Simulation summary

At the PET-OMAD-S (machine-learned potential) level, argutite (germanium dioxide) (GeO2) shows a lowest optical-branch frequency at the BZ center (negative for an imaginary mode) of 123.0 cm-1, a linear CTE α_avg (300 K) of 5.363 ppm/°C, a basal-plane linear expansion coefficient α⊥ at 300 K of 6.946 ppm/°C, a c-axis coefficient of thermal expansion (CTE) at 300 K of 2.195 ppm/°C, a Gruneisen gamma at 300 K of 1.161 and a constant-pressure heat capacity at 300 K of 52.50 J/(mol K). In experiments on it, the linear thermal expansion coefficient is 4.51 10⁻⁶/K (tetragonal, 300 K, directional average), the linear thermal expansion coefficient is 7.01 10⁻⁶/K (tetragonal, in the basal plane, 300 K), the linear thermal expansion coefficient is 1.61 10⁻⁶/K (tetragonal, along c, 300 K), the Grüneisen parameter is 1.166 (rutile, 293 K, thermal, from Hill average bulk modulus, ultrasonic pulse) and the heat capacity is 50.166 J/(mol K) (tetragonal, 298 K).
At the r2SCAN+U, quasi-harmonic to first order, at constant pressure, with the electrons' part, if any level, monoclinic NiMnH2F6 (P2_1/c, #14) shows a CP (r²SCAN+U, T = 300 K) of 179 J/(mol K).
At the r2SCAN, harmonic level, Cs2TlIrCl6 (Fm-3m) (element: Cs) shows an upper edge divided by lower edge of the lowest-frequency gap in the r2SCAN phonon spectrum (set to 1 without a gap) of 1.47, a phonon zero-point energy computed with the r2SCAN functional of 23.4 meV atom⁻¹, a phonon entropy at 298 K calculated with r2SCAN of 461 J/(mol K), a mean vibration frequency of cesium atoms with the r²SCAN meta-GGA of 42 cm-1, a mean force constant of Cs (r2SCAN) of 15 N/m and a square root of the one-axis MSD of cesium atoms at 0 K calculated with the r²SCAN functional of 0.0572 angstrom.
According to PBEsol, rock salt barium telluride (BaTe) has a linear CTE α_avg (300 K) of 14.84 ppm/°C, a Gruneisen gamma at 300 K of 1.464, a constant-pressure heat capacity at 300 K of 50.18 J/(mol K) and an entropy at 298.15 K of 100.24 J/(mol K). As measured, BaTe (Fm-3m) has a standard entropy of 99.6 J/(mol K) (298 K).
According to PBEsol, rhombohedral CdCa (R-3m, #166) has a linear CTE α_avg (300 K) of 20.55 ppm/°C, a Gruneisen gamma at 300 K of 1.456, a constant-pressure heat capacity at 300 K of 50.78 J/(mol K) and an entropy at 298.15 K of 90.38 J/(mol K).
According to PET-OMat, harmonic (on a structure that the potential relaxed and DFT didn't), orthorhombic NiNa2F4 (Cmmm, #65) has a MLIP ratio of the top to the bottom of the first phonon gap (1 if gapless) of 1, a zero-point energy from a machine-learned potential of 45.1 meV atom⁻¹, a vibrational contribution to the entropy at T = 298 K (ML potential) of 174.3 J/(mol K) and a constant-volume heat capacity CV at 298 K (MLIP, harmonic approximation) of 154.0 J/(mol K).
At the a learned potential, harmonic, at constant volume, on a structure that the potential relaxed and DFT didn't level, trigonal BiPbTlF6 (P3, #143) shows a constant-volume heat capacity CV at 298 K (MLIP, harmonic approximation) of 207.9 J/(mol K).
At the r2SCAN, harmonic, at constant volume level, Li2PtNbO2 (P-6m2) shows a r²SCAN-calculated harmonic lattice heat capacity Cv at 298 K of 117.6 J/(mol K).
At the PET-OMAD-S (machine-learned potential) level, B2 RuTi (Pm-3m, #221) shows a linear CTE α_avg (300 K) of 7.758 ppm/°C, a Gruneisen gamma at 300 K of 1.787, a constant-pressure heat capacity at 300 K of 46.16 J/(mol K) and an entropy at 298.15 K of 53.68 J/(mol K).
At the PET-MAD, harmonic (on a structure that the potential relaxed and DFT didn't) level, rhombohedral PdBa2Li7 (R3m, #160) (element: Ba) shows a MLIP ratio of the top to the bottom of the first phonon gap (1 if gapless) of 1, a zero-point energy from a machine-learned potential of 34.6 meV atom⁻¹, a vibrational contribution to the entropy at T = 298 K (ML potential) of 349 J/(mol K), a constant-volume heat capacity CV at 298 K (MLIP, harmonic approximation) of 229 J/(mol K), a Ba phonon band center (MLIP) of 59 cm-1 and a √⟨u²⟩ per Cartesian direction for Ba at T = 298 K (machine-learned force field) of 0.162 angstrom.
According to PBEsol, ε-zirconium dihydride (ZrH2) (I4/mmm, #139) has a lowest optical-branch frequency at the BZ center (negative for an imaginary mode) of 1069 cm-1, a linear CTE α_avg (300 K) of 5.323 ppm/°C, a Gruneisen gamma at 300 K of 1.212, a constant-pressure heat capacity at 300 K of 29.682 J/(mol K) and an entropy at 298.15 K of 33.96 J/(mol K). Experiment gives ZrH2 (I4/mmm) a linear thermal expansion coefficient of 9.3 10⁻⁶/K (polycrystal, 297 to 573 K, X-ray diffraction), a heat capacity of 31 J/(mol K) (single crystal, 298 K) and a standard entropy of 35 J/(mol K) (single crystal, 298 K).
At the a learned potential, harmonic, at constant volume, on a structure that the potential relaxed and DFT didn't level, K3Nb3O6(BO3)2 (P31m) shows a constant-volume heat capacity CV at 298 K (MLIP, harmonic approximation) of 360 J/(mol K).